Crystal & Space group & System & Functional & Remark & Result & lab value \\
\hline
NbHS2 & P63/mmc, #194 & - & r2SCAN+D4 & - & net magnetic moment 0.00 μB per atom & - \\
CaIr2P2 & P3221, #154 & - & r2SCAN & - & density 9.07 g/cm³; cohesive energy 5.64 eV/atom & - \\
Mn5FeC3 & P21, #4 & - & r2SCAN & - & formation energy -0.03 eV per atom & - \\
LiSrN & P42/mmc, #131 & temperature: 300, bands: hse06, carriers: holes, doping: 19 & perturbation theory (r2SCAN) & - & electronic permittivity, as AMSET was given it 5.8 & - \\
Na4V2O7 & C2, #5 & - & r2SCAN & - & net magnetic moment 0.00 μB per atom & - \\
brucite-type ZnH2O2 & - & - & r2SCAN+D3(BJ) & - & mean electron effective mass 0.36 electron masses & - \\
Ba2ZrPoO6 & R-3, #148 & - & r2SCAN & - & formation energy -2.76 eV per atom & - \\
YFe2N2 & P-3m1, #164 & - & r2SCAN & - & volume 11.9 Å³ per atom & - \\
Mg2CrI6 & C2/m, #12 & - & r2SCAN+rVV10 & - & density 4.69 g/cm³; energy above competing phases 5 meV/atom; cohesive energy 2.80 eV/atom & - \\
Cs2ZrSeCl4 & P4mm, #99 & - & PBE0 & - & formation energy -2.03 eV per atom & - \\
LuCdB & P-3m1, #164 & - & r2SCAN & - & net magnetic moment 0.00 μB per atom & - \\
rock-salt LiCl & Fm-3m & at 6 GPa & PBE & - & mean electron effective mass 0.42 electron masses & - \\
K2VO2(AsO4) & C2 & - & r2SCAN & - & bulk modulus 35 GPa & - \\
Li8AlN & P3m1, #156 & - & r2SCAN & - & density 0.87 g/cm³; energy above competing phases 48 meV/atom; cohesive energy 2.38 eV/atom; states at Fermi level 0.38 per eV per atom & - \\
CdI2-type VTe2 & - & two-dimensional structure, 1 layer & PBE+D3(BJ) & - & cleavage energy 0.63 J/m² & - \\
Sr4Pt3Si5 & P-6m2 & - & r2SCAN & - & calculated band gap 0.00 eV & - \\
CsInGeTe4 & C2, #5 & - & r2SCAN+rVV10 & - & volume 39.9 Å³ per atom & - \\
Al & Fm-3m & at 9 GPa & PET-OMat-S (machine-learned potential) & - & volume 15.0 Å³ per atom & Al (Fm-3m) at ambient pressure: volume = 16.60 Å³/atom (diffraction) \\
LiCa3 & Pm-3m & - & PBEsol & - & volume 36.3 Å³ per atom & - \\
PbAl2O4 & Ama2, #40 & - & r2SCAN & - & volume 14.1 Å³ per atom & volume = 14.14 Å³/atom (diffraction) \\
CaCu2 & I4/mmm, #139 & - & PW91 & - & density of states within about 0.2 eV of the Fermi level 0.435 states/eV per atom; mean Fermi velocity 5.667 10⁵ m/s & - \\
LuCo5 & F-43m, #216 & - & r2SCAN & - & density 9.96 g/cm³; energy above competing phases 87 meV/atom; cohesive energy 4.70 eV/atom; states at Fermi level 0.89 per eV per atom & - \\
Cd3Co2O6 & C2/m, #12 & - & r2SCAN & - & net magnetic moment 0.00 μB per atom & - \\
WMoO6 & P4cc, #103 & - & AM05 & doubtful & mean electron effective mass 0.22 electron masses & - \\
Rb & Im-3m & +1.6% biaxial strain in the (111) plane & MACE-MPA-0 (machine-learned potential) & - & energy relative to the unstrained cell 1.236 meV/atom; mean in-plane stress, positive in tension 0.146 GPa & - \\
CuSn3O4 & - & two-dimensional structure & PBE+D3(BJ) & - & density of states within about 0.4 eV of the Fermi level 0.226 states/eV per atom & - \\
WMoN2 & I4mm, #107 & (110) slab, 8.0 Å film & PBE & - & calculated band gap 0.00 eV & - \\
Sr2SiS4 & I-42d & - & PBE & - & net magnetic moment 0.00 μB per atom & - \\
HfB2O5 & Pnnm & - & r2SCAN & - & net magnetic moment 0.00 μB per atom & - \\
HfTcBeB & Amm2, #38 & - & r2SCAN & - & volume 11.7 Å³ per atom & - \\
Na2RuONBr5 & Pmn21, #31 & - & HSE06 & - & calculated least direct gap 3.14 eV & - \\
α-cristobalite SiO2 & - & at 1.5 GPa & PET-OMAD-S (machine-learned potential) & without LO-TO splitting & highest zone-center phonon frequency 1141 cm⁻¹ & SiO2 (P41212) at ambient pressure: highest zone-centre phonon = 1196 cm⁻¹ (powder, infrared spectroscopy) \\